Zr6N [P-31m, trigonal] | DFT-r2SCAN | phonon-limited resistivity at 300 K along the most conductive direction (r2SCAN) 78.40 μΩ-cm
InVO4 [Cmcm, orthorhombic], -1.6% uniaxial strain along [100] | DFT-r2SCAN | lowest ω_opt(Γ) (< 0 if imaginary) 107.9 1/cm | average ε∞ 3.854 | orientationally averaged refractive index in the long-wavelength limit 1.963
BaAg2SiS4 [I222, orthorhombic] | SCAN0 | computed bandgap 2.9 eV; vs experiment: BaAg2SiS4 (I-42m): band gap 2.2 eV (powder, diffuse reflectance)
Ba2Si3O8 [P21/c, monoclinic], N_O defect, site 4e at 0.5 0.65 0.71 | r2SCAN with HSE06 band edges | E_ZPL (electron capture, initial charge 0) 4.09 eV | reorganisation energy λ for electron capture by a centre of charge 0 1.37 eV | average phonon energy for electron capture in charge state 0 86 meV | lower bound on the HR factor for electron capture at charge 0 16.0 | Eem (radiative e⁻ capture, initial charge 0) 2.72 eV
Sc2ZrNiCu2Al3 [Amm2], +0.75% biaxial strain in the (100) plane | DFT-HSE06 | computed bandgap 0.0 eV
CoRhSb2 [Pmma] | DFT-r2SCAN (remark: The state that began with all its spins parallel has lost its moments, and lies 22 meV per spin above this order in r2SCAN, which is far less than parallel spins do in the model. So its spins don't follow the model, and none of these values can be relied on) | average spin moment ms per Co site including the moments it induces 0.77 Bohr magnetons
Sr3Ga2Ge4 [P31m, trigonal] | r2SCAN with the coupling to phonons | γ (r2SCAN) 12.55 mJ/(mol K²)
Y2Ru2Ge2C [C2/m, monoclinic] | DFT-r2SCAN | principal EFG component Vzz at the Ge site 10.0 ×10²¹ V/m² | asymmetry parameter η of the Ge EFG tensor 0.48 | abs(CQ) for Ge 47.6 MHz | highest Ge NQR frequency 7.78 MHz | principal EFG component Vzz at the C site -3.38 ×10²¹ V/m² | asymmetry parameter η of the C EFG tensor 0.33
Pt3TiTeSe7 [Cm, monoclinic], nanosheet, 2 layers | HSE06+D3(BJ) (remark: doubtful) | CBM depth below vacuum 5.1 eV
cubic perovskite CsYbCl3 [Pm-3m, cubic], +2.4% uniaxial strain along [110] | DFT-PBEsol (remark: doubtful) | avg. NN distance rNN 2.860 angstrom | smallest first-neighbour distance of cesium 3.694 angstrom | maximum distance from Cs to its first-shell neighbors 3.832 angstrom
RbYS4 [P4/nbm] | DFT-r2SCAN | Rb-projected ⟨ωph⟩ 75 1/cm | Y-projected ⟨ωph⟩ 150 1/cm | S-projected ⟨ωph⟩ 237 1/cm
PdSe [P42/mbc, tetragonal], on the r2SCAN structure | PBEsol-1/2 | computed bandgap 0.4 eV; vs experiment: PdSe (B34, P42/m): band gap 0.2 eV (polycrystal, thermal gap, n-type)
La2O2(SO4) [C2/c, monoclinic], hole carriers | HSE06 + spin-orbit coupling | largest ratio of power factor to scattering time at 300 K 29 ×10¹⁰ W/(m K² s) | largest ratio of power factor to scattering time at 600 K 35 ×10¹⁰ W/(m K² s) | largest ratio of power factor to scattering time at 900 K 34 ×10¹⁰ W/(m K² s)
Na2AgCl3 [I4/mmm] | N12-SX | computed Eg^dir 4.934 eV | hole effective mass (harmonic mean over directions) 0.718 mₑ
LiFeSiO4 [Pc, monoclinic] | r2SCAN+U | ΔHf -2.4 eV per atom
Zr2Nb [I4/mmm, tetragonal] | BEEF-vdW | computed bandgap 0.0 eV
WS2 monolayer/ZrSiTe | r2SCAN+rVV10 | energy per unit area to separate the interface into unrelaxed slabs 0.287 J/m2 | interface distance d 3.52 angstrom | work function Φ of the contact 4.89 eV | change in E_vac after adding the 2D layer 0.0577 eV
monolayer MoSSe (Se side down) on Mg(0001) | r2SCAN+rVV10 | energy per unit area to separate the interface into unrelaxed slabs 0.504 J/m2 | interface distance d 2.803 angstrom | work function Φ of the contact 3.848 eV | change in E_vac after adding the 2D layer 1.090 eV
C16H6O10Ti2 [I4122], at 300 K | r2SCAN+rVV10 | force from third-order IFCs as % of that from second-order IFCs at classical thermal displacements 11
Ba4N2HCl [R-3m, rhombohedral] | r2SCAN+rVV10 | energy spacing of the two uppermost valence bands 0.07 eV
Cu3Au-type HfIr3(110) on rhombohedral Bi(0001) | r2SCAN+rVV10 | interfacial work of separation 2.66 J/m2 | minimum distance across the interface d_min 2.66 angstrom | contact potential difference Φ(film) − Φ(substrate) 0.56 eV
Zr3ZnAl3 [C2/m] | DFT-r2SCAN | bulk modulus B 112 GPa
Ti8MnSi2 [Immm, orthorhombic] | DFT-r2SCAN | density of states at the Fermi energy 0.67 per eV per atom
B3ON2F [Cm] | the Bethe-Salpeter equation (on r2SCAN's bands) | S1 exciton binding energy (BSE) 1.562 eV | E(first bright exciton) − E(S1) 0.000 meV | energy difference ΔE between the first non-dark singlet state and the lowest singlet state 0.000 meV | first bright exciton's total oscillator strength 9.16 per nm³ | oscillator strength of the first bright exciton along its strongest polarization direction 27.5 per nm³ | ΔEST 139.2 meV